At the r²SCAN level, TiIr<sub>2</sub>Cu (space group P4/mmm) shows a site-projected magnetic moment of Ti of -0.05 μ_B, a site-projected magnetic moment of Ir of 0.17 μ_B and a site-projected magnetic moment of Cu of 0.08 μ_B. At the r²SCAN level, La<sub>5</sub>GdN<sub>6</sub> (space group P1) shows a site-projected magnetic moment of Gd of 6.89 μ_B. According to r²SCAN, Y<sub>2</sub>Ru<sub>3</sub>Al (space group P6<sub>3</sub>/mmc) has a site-projected magnetic moment of Y of -0.11 μ_B, a site-projected magnetic moment of Ru of 0.86 μ_B and a site-projected magnetic moment of Al of -0.03 μ_B. According to r²SCAN, Sr2RuNbO6 (space group I4/m) has a site-projected magnetic moment of Ru of 0.63 μ_B and a site-projected magnetic moment of Nb of -0.05 μ_B. According to r2SCAN+U, Cs<sub>2</sub>Rb<sub>3</sub>PuO<sub>6</sub> (space group C2/m) has a site-projected magnetic moment of Pu of 1.31 μ_B. According to r²SCAN, Sc<sub>3</sub>Mg (space group P6<sub>3</sub>/mmc) has a site-projected magnetic moment of Sc of 0.39 μ_B and a site-projected magnetic moment of Mg of 0.04 μ_B. According to r²SCAN, Eu<sub>2</sub>PtH<sub>4</sub> (space group I4/mmm) has a site-projected magnetic moment of Eu of 6.57 μ_B. At the r²SCAN level, CaGdNi<sub>2</sub>Al<sub>4</sub> (space group Amm2) shows a site-projected magnetic moment of Gd of 7.13 μ_B. At the r2SCAN+U level, AgMnHF6 (space group P1) shows a site-projected magnetic moment of Ag of -0.52 μ_B and a site-projected magnetic moment of Mn of 3.13 μ_B. At the r²SCAN level, Ti9Cr4Co (space group P63/mmc) shows a site-projected magnetic moment of Co of 0.49 μ_B. According to r2SCAN+U, Th<sub>9</sub>PuO<sub>20</sub> (space group P-1) has a site-projected magnetic moment of Pu of 3.67 μ_B. At the r²SCAN level, Ti<sub>2</sub>Mn<sub>3</sub>Co (space group R-3m) shows a site-projected magnetic moment of Ti of -1.24 μ_B, a site-projected magnetic moment of Mn of 3.03 μ_B and a site-projected magnetic moment of Co of 1.49 μ_B. According to r²SCAN, CaAm<sub>2</sub>(BO<sub>3</sub>)<sub>2</sub> (space group C2/m) has a site-projected magnetic moment of Am of 6.32 μ_B. At the r2SCAN+U level, nordgauite (MnAl<sub>2</sub>(PO<sub>4</sub>)<sub>2</sub>F<sub>2</sub>·5H<sub>2</sub>O) shows a site-projected magnetic moment of Mn of 4.27 μ_B. According to r²SCAN, CoPd3 (space group Imm2) has a site-projected magnetic moment of Co of 2.33 μ_B. As measured, CoPd3 (alloy, Fm-3m) has an ordered moment of 2 μB (for Co, neutron diffuse scattering). At the r2SCAN+U level, CuCr<sub>3</sub>O<sub>8</sub> (space group C2/m) shows a site-projected magnetic moment of Cu of -0.12 μ_B.